First-principles data

[DFT-PBEsol] Ca₂TeSO₈ (P4̄m2): volume = 28.8 Å^3/atom
[DFT-PBEsol] SrLa2O2F4 (I4/mmm): volume = 14.5 Å^3/atom
[MS2] Mg₃Al₂Si₃O₁₂ (Ia3̄d): volume = 9.3 Å^3/atom [experiment: volume 9.40 Å³/atom (298 K, diffraction)]
[DFT-r2SCAN] InGa3As2Sb2 (R3m), +3% biaxial strain in the (11-20) plane: volume = 28.4 Å^3/atom
[DFT-r2SCAN] TaNi7P2 (I4/mmm): volume = 11.9 Å^3/atom
[DFT-PBEsol] Ta₂Pb (I4/mmm): volume = 19.4 Å^3/atom
[DFT-r2SCAN] Fe₂Pd₃Pt₄ (C2/m): volume = 14.6 Å^3/atom
[r2SCANh] ordered Cu₃PTe₀.₁₂₅Se₂S₁.₈₇₅ (P1): volume = 19.0 Å^3/atom
[vdW-DF-cx] MgSn₃N₄ (Pm3̄m): volume = 13.2 Å^3/atom
[DFT-HSE06] B₇N₃P₃As (Imm2): volume = 9.2 Å^3/atom
[DFT-HSE06] Cu2HgTe2 (Pmmn): volume = 22.3 Å^3/atom
[r2SCAN+rVV10] Sb3Te2S (P-3m1): volume = 30.3 Å^3/atom
[DFT-r2SCAN] YNi₂Cu₄ (I4/mmm): volume = 13.3 Å^3/atom
[DFT-r2SCAN] Li4Al2Ti5Nb4O25 (Cmc21): volume = 11.4 Å^3/atom
[DFT-r2SCAN] schreibersite (triiron phosphide): volume = 11.4 Å^3/atom
[DFT-r2SCAN] KPt₅Ge₂ (I4/mcm): volume = 21.7 Å^3/atom
[optB88-vdW] ordered Zr₀.₅Ti₀.₅Se₃ (Pm): volume = 24.0 Å^3/atom
[DFT-r2SCAN] BeSbAs (P4₁2₁2): volume = 23.0 Å^3/atom
[DFT-HSE06] SrAuO₂ (C2/m), [010] axis strained uniaxially by -0.5%: volume = 15.9 Å^3/atom
[DFT-r2SCAN] InGa4PAs4 (R3m), +1.5% biaxial strain in the (0001) plane: volume = 23.9 Å^3/atom
[r2SCAN+D3(BJ)-ATM] YZnPS (R-3m): volume = 21.8 Å^3/atom
[DFT-r2SCAN] Sr₂RhSe₃F (Pc): volume = 23.6 Å^3/atom
[DFT-r2SCAN] Y₂SiSe (C2/c): volume = 24.8 Å^3/atom
[DFT-r2SCAN] NbSBr (F4̄3m): volume = 23.0 Å^3/atom